Crystal  Symmetry  System  Method  Remark  Result  lab value
Pd2ICl3  P1  -  HSE06  -  calculated band gap Eg 1.38 eV  -
(SCl₂)(POCl₃)  No. 11  -  r²SCAN+D4  -  calculated band gap Eg 2.16 eV  -
antifluorite Rb₂S  No. 225  at a pressure of 6 GPa  LDA  -  atomic volume 29.4 Å³/atom  Rb2S (Fm-3m) at ambient pressure: volume 37.31 Å³/atom (diffraction)
SrReO₂F₂  No. 7  -  r²SCAN  -  calculated Eg (direct) 1.13 eV  -
MnFeO4  I41md  transition: Curie  r²SCAN+U fit to orders, Monte Carlo  -  TC from Jij fitted to energies of spin configurations 428 K  -
CaAl2Si2-type BaCd₂As₂  -  -  r²SCAN+rVV10  -  E_form -0.80 eV/atom  -
rocksalt NaCl  No. 225  -  r²SCAN+rVV10  -  ν_VRH 0.232  Poisson's ratio 0.25 (rock salt)
SiGe  P3m1  -0.5% uniaxial strain along [1-100]  Tersoff (force field)  -  strain energy 0.244 meV per atom; σ (uniaxial, tension positive) -0.734 GPa  -
K₃TbCl₆  No. 146  -  r²SCAN  -  high-frequency dielectric constant 2.36; minimum optical phonon frequency at q = 0 62 cm-1; frequency of the highest optical mode at the Γ point (LO–TO splitting included) 267 cm-1; average frequency ω_avg of the polar lattice vibrations 109 cm-1  -
Hf₂Si  No. 140  -  PET-OMAD  -  thermal pressure coefficient at 300 K from a machine-learning potential 3.74 MPa/K  -
ZrOsSb  No. 216  -  PET-OMAD, quasi-harmonic to first order (on a structure that the potential relaxed and DFT didn't)  -  mean linear thermal expansivity at 300 K calculated with a machine-learned force field (MLFF) 9.0 ppm/°C; average coefficient of linear thermal expansion between 300 and 1000 K from a machine-learned interatomic potential 9.3 ppm/°C; Grüneisen parameter γ at 300 K (MLIP) 2.00; a-axis CTE at 300 K (MLIP) 9.0 ppm/°C; coefficient of thermal expansion in the b direction at 300 K calculated with a machine learning interatomic potential 9.0 ppm/°C; thermal expansion coefficient along the c axis at 300 K from a machine-learned potential 9.0 ppm/°C  -
anti-PbCl2-type Cs₂S  -  -  r²SCAN  -  crystal density 4.05 g/cm³; formation energy ΔEcp relative to the most competing phases 5 meV per atom; cohesion energy 2.66 eV/atom  density 4.19 g/cm³ (direct density measurement), cohesive energy 188.6 kcal/mol
KAs₄O₆Br  No. 191  with the lattice vectors of KAs₄O₆Cl  LDA  doubtful  conduction-band effective mass 0.91 m_e  -
AgAl  No. 198  -  r²SCAN  -  flat-surface solar absorptance 25 %; localized surface plasmon resonance quality factor −ε1/ε2 at 633 nm 0.71; reflectance (633 nm) 78 %; light transmittance τv of a layer of thickness 10 nm under daylight illumination 10 %; reflectivity difference ΔR between polarisations at λ = 633 nm 0 points; second-largest principal plasma energy ħω_p as a fraction of the largest 1  -
LaYH6O6  P-6  -2.4% biaxial strain in the (0001) plane  MS2  -  calculated Eg (direct) 4.132 eV  -
HfZr₃N₄  No. 123  -  PBEsol  -  bulk resistivity at room temperature 12.0 μΩ·cm  -